Computed values

Within r2SCAN meta-GGA, Sc₂Os₅B₄ (Pbam) is found to have a formation energy of -0.53 eV per atom. AgPdTe (P4/nmm) was studied in r2SCAN meta-GGA, where its formation energy equals -0.19 eV per atom. Ra₂EuBiO₆ (R3̄) was studied in r2SCAN meta-GGA, where its formation energy equals -2.42 eV per atom. Within HSE06 hybrid DFT, Pt₂GeP₂S (P2₁) is found to have a formation energy of -0.76 eV per atom. RePdP2 (P2/m) was studied in r2SCAN+rVV10, where its formation energy equals -0.38 eV per atom. Ca₂MoCu (Pmc2₁) was studied in r2SCAN meta-GGA, where its formation energy equals 0.03 eV per atom. LiGdW2O8 (P2/c) was studied in r2SCAN meta-GGA, where its formation energy equals -2.72 eV per atom. Within r2SCAN+U+rVV10, HgTiI₃ (P6̄c2) is found to have a formation energy of -0.63 eV per atom. Sr₂Au₃Ga (Fmmm) was studied in r2SCAN meta-GGA, where its formation energy equals -0.74 eV per atom. Within r2SCAN+rVV10, In₂CrTe₄ (P3̄m1) is found to have a formation energy of -0.40 eV per atom. YInRu₂O₇ (Imma) was studied in BLYP (remark: not the ground state; doubtful: it includes the strain energy of another functional's geometry), where its formation energy equals -1.89 eV per atom. BaCoBr₄ (I4₁/amd) was studied in r2SCAN+U+rVV10, where its formation energy equals -1.55 eV per atom. Within r2SCAN meta-GGA, Hf2ZnSb (P21/m) is found to have a formation energy of -0.42 eV per atom. As measured, FeB (Pnma) has a formation enthalpy of -71.2 kJ/mol (powder, 298 K). beta-FeB (Pnma) was studied in r2SCAN meta-GGA, where its formation energy equals -0.25 eV per atom. Ba₃P₃O₁₀Cl (Pca2₁) was studied in BEEF-vdW, where its formation energy equals -2.75 eV per atom. Within r2SCAN+rVV10, C₂H₇NO₂S (P2₁/c) is found to have a formation energy of -0.43 eV per atom. beta-Bi₂Ti₄O₁₁ was studied in r2SCAN+rVV10, where its formation energy equals -2.81 eV per atom. Within r2SCAN meta-GGA, LiMg6Rh (I4/mmm) is found to have a formation energy of -0.20 eV per atom. Within optB88-vdW, Zn₂GeSiSb₄ (I4̄) is found to have a formation energy of 0.02 eV per atom. BAl₆P₆As (R3m) was studied in DFT-LDA (remark: doubtful: it includes the strain energy of another functional's geometry), where its formation energy equals -0.42 eV per atom. Ta₂NbAsP₂ (Amm2) was studied in PET-MAD-S 1.6 (machine-learned potential), where its formation energy equals -0.93 eV per atom. Within HSE06 hybrid DFT, PbCdSn₂Se₄ (Pmmm) (remark: doubtful: it includes the strain energy of another functional's geometry) is found to have a formation energy of -0.49 eV per atom. Within GGA-PBEsol, Si4NbC3N2 (R-3m) is found to have a formation energy of -0.11 eV per atom. MoCd₇As₁₆ (I222) was studied in r2SCAN meta-GGA, where its formation energy equals -0.04 eV per atom. CsKS₂ (P6̄2m) was studied in PET-OMAD-S (machine-learned potential), where its formation energy equals -0.97 eV per atom. Ca2LaIn3 (Cmmm) was studied in r2SCAN meta-GGA, where its formation energy equals -0.60 eV per atom. Within PET-OMat-S (machine-learned potential), Lu4SnC2P (P-6m2) is found to have a formation energy of -0.75 eV per atom. Nb₂VCr₂N₅ (R3m) was studied in MACE-MPA-0 (machine-learned potential), where its formation energy equals -0.76 eV per atom. IrPTe (Pmn2₁) was studied in GGA-PBEsol, where its formation energy equals -0.50 eV per atom. CeLaCd₃Pb₃ (P4̄m2) was studied in SevenNet-0 (machine-learned potential), where its formation energy equals -0.35 eV per atom. PbPtH2F8 (C2/m) was studied in r2SCAN+rVV10, where its formation energy equals -1.83 eV per atom. Within PET-OMat-S (machine-learned potential), Hg₄As₅P₃ (P1) is found to have a formation energy of 0.10 eV per atom.